DFT results

- trigonal AlSiO$_{3}$ (P-31m): DFT-PBEsol heat of formation -2.77 eV atom⁻¹
- rhombohedral Ta$_{7}$Ir$_{6}$ (R-3m): DFT (r2SCAN) heat of formation -0.57 eV atom⁻¹
- orthorhombic BaSrAl$_{4}$S$_{8}$ (C222): SG4 heat of formation -1.41 eV atom⁻¹
- cubic CaHfF$_{6}$: hybrid DFT (HSE06) (remark: doubtful: two programs disagree under PBEsol) heat of formation -4.09 eV atom⁻¹
- CsNaZnS2 (C2/c): DFT (r2SCAN) heat of formation -1.24 eV atom⁻¹
- Zr12O13 (C2): DFT (r2SCAN) heat of formation -2.98 eV atom⁻¹
- Li2TiF6 (P-31m): SevenNet-0+D3(BJ) (machine-learned potential) heat of formation -3.24 eV atom⁻¹
- hexachlorobenzene (C$_{6}$Cl$_{6}$): PET-MAD-S 1.6+D3(BJ) (machine-learned potential) heat of formation -0.16 eV atom⁻¹; vs experimental value: formation enthalpy -127.6 kJ/mol (298 K, quoted from CRC Handbook)